DFT results

Task: estimate the r²SCAN result for hcp zinc.
Answer: plasma frequency 9.3 eV, rms Fermi velocity √⟨v_F²⟩ 1.58 ×10⁶ m/s, electronic density of states N(E$_{F}$) for both spin directions 0.19 per eV per atom, electron–phonon coupling constant λ 0.46, transport e-ph coupling strength (λ$_{tr}$) 0.47 and phonon energy ħω where cumulative λ$_{tr}$(ω) reaches λ$_{tr}$/2 8.8 meV
In experiments on Zn (P63/mmc), the plasma energy is 10 eV and the electron–phonon coupling constant is 0.38 (by McMillan's formula, from Tc and Debye temperature, mu* = 0.1).

Task: estimate the r²SCAN result for CuS2 (Pnnm).
Answer: plasma frequency 5.0 eV, rms Fermi velocity √⟨v_F²⟩ 0.61 ×10⁶ m/s, electronic density of states N(E$_{F}$) for both spin directions 0.42 per eV per atom, electron–phonon coupling constant λ 0.42, transport e-ph coupling strength (λ$_{tr}$) 0.47 and phonon energy ħω where cumulative λ$_{tr}$(ω) reaches λ$_{tr}$/2 17 meV
In the lab, CuS2 (Pa-3) shows an electron–phonon coupling constant of 0.47 (by McMillan's formula, from Tc and the Debye temperature).

Q: What does r²SCAN give for CuIn$_{2}$ (Fm$\bar{3}$m)?
A: The plasma frequency is 8.5 eV, the rms Fermi velocity √⟨v_F²⟩ is 1.35 ×10⁶ m/s, the ω$_{log}$ is 12 meV, the α²F(ω)/ω-weighted RMS phonon energy is 14 meV, the λ⟨ω²⟩ is 61 meV² and the median phonon energy weighted by α²F(ω)/ω is 12 meV.

Q: What does r²SCAN give for V$_{3}$GeC (Cmcm)?
A: The ħω_p,a is 2.3 eV, the plasma frequency along the b axis is 2.7 eV and the ω$_{p}$ (E ∥ c) is 4.0 eV.

Q: What does r²SCAN give for Pt$_{5}$InSi (P4/mmm)?
A: The plasma frequency is 4.6 eV, the rms Fermi velocity √⟨v_F²⟩ is 0.54 ×10⁶ m/s, the ω$_{log}$ is 11 meV, the α²F(ω)/ω-weighted RMS phonon energy is 15 meV, the λ⟨ω²⟩ is 66 meV² and the median phonon energy weighted by α²F(ω)/ω is 10 meV.

Task: estimate the r²SCAN result for niobium monosulfide (P$\bar{6}$m2).
Answer: ħω_p,a 5.5 eV and ω$_{p}$ (E ∥ c) 7.1 eV

Task: estimate the PBEsol with spin–orbit coupling result for LuZnSn2 (P4/nmm).
Answer: plasma frequency 5.2 eV, rms Fermi velocity √⟨v_F²⟩ 0.74 ×10⁶ m/s, ω$_{log}$ 8.1 meV, α²F(ω)/ω-weighted RMS phonon energy 11 meV, λ⟨ω²⟩ 73 meV² and median phonon energy weighted by α²F(ω)/ω 9.5 meV

Q: What does r²SCAN give for hexagonal Laves phase zirconium dialuminide?
A: The ħω_p,a is 1.9 eV and the ω$_{p}$ (E ∥ c) is 2.5 eV.

Q: What does PBEsol with spin–orbit coupling give for YAu$_{2}$ (I4/mmm)?
A: The ħω_p,a is 4.8 eV and the ω$_{p}$ (E ∥ c) is 4.7 eV.

Task: estimate the r²SCAN result for SrAg$_{2}$Al$_{5}$ (Immm).
Answer: ħω_p,a 6.4 eV, plasma frequency along the b axis 4.6 eV and ω$_{p}$ (E ∥ c) 4.9 eV

Q: What does PBEsol with spin–orbit coupling give for ThRhSi$_{3}$ (I4mm)?
A: The ħω_p,a is 4.3 eV and the ω$_{p}$ (E ∥ c) is 2.8 eV.

Task: estimate the r²SCAN result for Ni$_{3}$PtSi$_{4}$ (P2$_{1}$/m).
Answer: plasma frequency 4.6 eV, rms Fermi velocity √⟨v_F²⟩ 0.62 ×10⁶ m/s, electronic density of states N(E$_{F}$) for both spin directions 0.27 per eV per atom, electron–phonon coupling constant λ 0.29, transport e-ph coupling strength (λ$_{tr}$) 0.33 and phonon energy ħω where cumulative λ$_{tr}$(ω) reaches λ$_{tr}$/2 19 meV